DFT results

[DFT-HSE06] Ti4SiSn (C2/m): average DOS within approximately ±0.2 eV of the Fermi level = 0.523 states/eV per atom
[DFT-r2SCAN] orthorhombic MgY3N (#47): average DOS within approximately ±0.2 eV of the Fermi level = 0.683 states/eV per atom, free-carrier plasma energy averaged over all directions = 2.791 eV, (ρλ)_avg over directions = 23.98 10⁻¹⁶ Ω m²
[DFT-PBEsol] monoclinic Cu4Al (#11), (010) face, 8.3 Å thick: average DOS within approximately ±0.2 eV of the Fermi level = 0.357 states/eV per atom
[DFT-r2SCAN] orthorhombic HfNb5 (#65), at 7.5 GPa: average DOS within approximately ±0.2 eV of the Fermi level = 1.322 states/eV per atom
[BEEF-vdW] tetragonal Ti2Bi (#139): average DOS within approximately ±0.2 eV of the Fermi level = 1.229 states/eV per atom
[DFT-PBEsol] La2PdNiCu (P21/m): average DOS within approximately ±0.2 eV of the Fermi level = 0.708 states/eV per atom, shear modulus (VRH average) = 17.03 GPa, Young's modulus (Voigt–Reuss–Hill average) = 47.04 GPa, ν (Hill average) = 0.381, polycrystalline longitudinal sound velocity = 3.315 km s⁻¹, polycrystalline transverse sound velocity = 1.452 km s⁻¹
[DFT-PBEsol] Nb5W4Co (P4/mmm), -3% biaxial strain in the (100) plane (remark: not the ground state; doubtful): average DOS within approximately ±0.2 eV of the Fermi level = 0.757 states/eV per atom, energy difference ΔE with respect to the unstrained lattice = 36.19 meV per atom, mean in-plane stress (negative in compression) = -12.23 GPa
[DFT (LDA)] CsBC (P-6m2): average DOS within approximately ±0.2 eV of the Fermi level = 0.084 states/eV per atom
[DFT (LDA)] NaCl-type HfC: average DOS within approximately ±0.2 eV of the Fermi level = 0.141 states/eV per atom
[WC] orthorhombic Pt5Al3 (#65): average DOS within approximately ±0.2 eV of the Fermi level = 0.308 states/eV per atom
[optB86b-vdW+SOC] Fe3Ge (Pm-3m), spins parallel: average DOS within approximately ±0.2 eV of the Fermi level = 0.776 states/eV per atom, maximum atom-resolved spin moment = 2.092 Bohr magnetons, maximum absolute site-resolved orbital moment m_orb = 0.059 Bohr magnetons [expt.: Fe3Ge (Pm-3m): ordered moment 2.2 μB (for Fe, by magnetisation measurements)]
[DFT-HSE06] In4SeS (Amm2), +1.5% biaxial strain in the (001) plane: average DOS within approximately ±0.2 eV of the Fermi level = 0.174 states/eV per atom, energy difference ΔE with respect to the unstrained lattice = 2.510 meV per atom, mean in-plane stress (negative in compression) = 1.002 GPa
[DFT-r2SCAN] tetragonal FeCo4In5 (#123): average DOS within approximately ±0.2 eV of the Fermi level = 0.580 states/eV per atom, electron spin polarization in an energy window around EF = -32.85 %, maximum atom-resolved spin moment = 2.729 Bohr magnetons
[DFT-HSE06] cubic CrAg3Te4 (#215): average DOS within approximately ±0.2 eV of the Fermi level = 0.376 states/eV per atom, electron spin polarization in an energy window around EF = 71.29 %, shear modulus (VRH average) = 2.52 GPa, Young's modulus (Voigt–Reuss–Hill average) = 7.14 GPa, elastic tensor component C11 = 22.90 GPa, elastic tensor component C12 = 9.50 GPa
[DFT-r2SCAN] hexagonal InB2 (#191): average DOS within approximately ±0.2 eV of the Fermi level = 0.271 states/eV per atom, mean carrier speed at the Fermi energy = 13.20 10⁵ m/s
[mBEEF] monoclinic La5Ga2 (#15), (001) face, 8.7 Å thick (remark: doubtful: the cells may differ in a second way, such as a distortion that only some of them made, so their differences needn't come from the stated change): average DOS within approximately ±0.2 eV of the Fermi level = 1.170 states/eV per atom
[PBEsol+SOC] orthorhombic CeNi (#63): average DOS within approximately ±0.2 eV of the Fermi level = 2.701 states/eV per atom, mean carrier speed at the Fermi energy = 1.208 10⁵ m/s
[DFT-r2SCAN] Cd5SeTe4 (R-3m): average DOS within approximately ±0.2 eV of the Fermi level = 0.327 states/eV per atom
[DFT-r2SCAN] monoclinic CrRu2 (#12), (001) face, 6.0 Å thick (remark: doubtful): average DOS within approximately ±0.2 eV of the Fermi level = 1.092 states/eV per atom, electron spin polarization in an energy window around EF = 5.99 %, maximum atom-resolved spin moment = 2.930 Bohr magnetons
[PBEsol+SOC] SrMnAl6 (P4/mmm): average DOS within approximately ±0.2 eV of the Fermi level = 0.501 states/eV per atom, maximum atom-resolved spin moment = 2.402 Bohr magnetons, maximum absolute site-resolved orbital moment m_orb = 0.023 Bohr magnetons
[DFT-PBEsol] CoRhPt4 (Cmmm): average DOS within approximately ±0.2 eV of the Fermi level = 1.222 states/eV per atom, electron spin polarization in an energy window around EF = -18.14 %, maximum atom-resolved spin moment = 1.998 Bohr magnetons, μ_orb of the most magnetic element = 0.050 Bohr magnetons
[AM05] cubic Sc3SnO (#221): average DOS within approximately ±0.2 eV of the Fermi level = 0.949 states/eV per atom
[rSCAN] trigonal ordered Sn0.5Si0.5C3 (#156): average DOS within approximately ±0.2 eV of the Fermi level = 0.164 states/eV per atom
[HSE03] tetragonal KCu4S3 (#123), +2% (001) biaxial strain (remark: doubtful: the k-mesh, or the interpolation on it, may be too coarse): average DOS within approximately ±0.2 eV of the Fermi level = 0.392 states/eV per atom